Calculated properties

## VAuGa2 [P4/mmm]
r²SCAN results
V/N: 15.2 Å^3/atom

## Mg15Ni7Al8O15 [P4/mmm]
r²SCAN results
V/N: 10.2 Å^3/atom

## Mg2MnNpO8 [Cmmm]
r²SCAN results
V/N: 11.1 Å^3/atom

## C24H32CuN4O6 [P-1]
r2SCAN+rVV10 results
V/N: 8.8 Å^3/atom

## zirconium orthosilicate [F-43m]
SevenNet-l3i5 (machine-learned potential) results
V/N: 24.1 Å^3/atom
lab value: ZrSiO4 (I41/amd): volume = 10.86 Å³/atom (diffraction)

## SrZrN2 [P4/nmm]
r²SCAN results
V/N: 17.0 Å^3/atom

## Sc4BiS3 [I4/mmm]
PBEsol results
V/N: 19.6 Å^3/atom

## Zr3GeO [Cmcm]
r²SCAN results
V/N: 16.8 Å^3/atom

## GdLuO3 [Pba2]
r²SCAN results
V/N: 14.8 Å^3/atom

## ordered Mg0.5Zn0.5Se0.25Te0.75 [P-4m2]
r2SCAN0 results
V/N: 29.1 Å^3/atom

## Ca2Pd [I4/mcm]
LDA results
V/N: 25.2 Å^3/atom

## ordered In0.25Al0.75As [P3m1]
rev-vdW-DF2 results
V/N: 25.0 Å^3/atom

## MnRhGeO6 [P42nm]
r2SCAN+U results
V/N: 9.7 Å^3/atom

## K3Ba2PuO6 [C2/m]
r²SCAN results
V/N: 19.1 Å^3/atom

## RbPuO3(SeO3) [P1]
r²SCAN results
V/N: 19.7 Å^3/atom

## BaCaAuAs [F-43m]
PBEsol results
V/N: 26.7 Å^3/atom

## gallium orthovanadate [C2221]
r2SCAN+U results
V/N: 18.1 Å^3/atom

## CaHf2B6 [P6/mmm]
r²SCAN results
V/N: 10.6 Å^3/atom

## W2IrRu [Cmmm]
PET-MAD-S 1.6 (machine-learned potential) results
V/N: 14.9 Å^3/atom

## Na2NiZnO4 [P2/m], uniaxial [100] strain of +1.2%
r2SCAN+rVV10 results
V/N: 10.0 Å^3/atom

## LiNbO3-type zinc metagermanate [R3c]
r2SCAN+rVV10 results
V/N: 9.4 Å^3/atom

## ScZrPd2 [P4/mmm]
r²SCAN results
V/N: 18.2 Å^3/atom

## TiMoB [Cmcm]
r²SCAN results
V/N: 12.2 Å^3/atom

## YZr2Ru3 [P4/mmm]
r²SCAN results
V/N: 18.1 Å^3/atom

## Y3N [C2/m]
r²SCAN results
V/N: 24.7 Å^3/atom

## MnN2 [Fd-3m]
r²SCAN results
V/N: 19.5 Å^3/atom

## ScTi2N3 [Immm]
r²SCAN results
V/N: 10.1 Å^3/atom

## MnFe3(PO4)4 [Pm]
r2SCAN+U results
V/N: 11.4 Å^3/atom

## KIn2 [Imma]
r²SCAN results
V/N: 31.9 Å^3/atom

## Sr5As2P6 [C2/m]
r2SCAN+rVV10 results
V/N: 26.2 Å^3/atom

## Cu3WSe4 [P-43m]
r²SCAN results
V/N: 22.3 Å^3/atom

## AlGaP2 [P-4m2], 3 + 3 superlattice
OFR2 results
V/N: 20.2 Å^3/atom